First-principles data

We ran DFT-r2SCAN on GaLa2 (space group Pnma) and found that its unscreened Drude plasma frequency ħω_p is 2.12 eV, its minimum Drude plasma frequency over polarization directions is 1.72 eV, its lowest plasmon energy is 11.91 eV, its plasmonic quality factor −ε1/ε2 at 633 nm is 0.14, its solar absorptivity of the opaque material is 37 % and its T_vis of a 10 nm film is 17 %.
When kotulskite (PdTe) (-1.2% axial strain in the [1-100] direction) is calculated with PET-OMat-S (machine-learned potential), the cell volume per atom is 22 Å^3/atom. As measured, unstrained PdTe (P63/mmc) has a volume of 21.17 Å³/atom (diffraction).
We ran PET-MAD-S 1.6 (machine-learned potential) on AgBaBiS3 (space group P21/m) and found that its lowest zone-centre optic mode frequency (negative when imaginary) is 33.50 cm-1, its average lattice thermal conductivity at room temperature is 0.787 W/m-K and its average κL at room temperature (isotopically pure) is 0.788 W/m-K.
We ran DFT-r2SCAN on InO6RuZn2 (space group C2/c) and found that its mean Ru spin magnetic moment including the spin polarization it induces is 2.85 μB.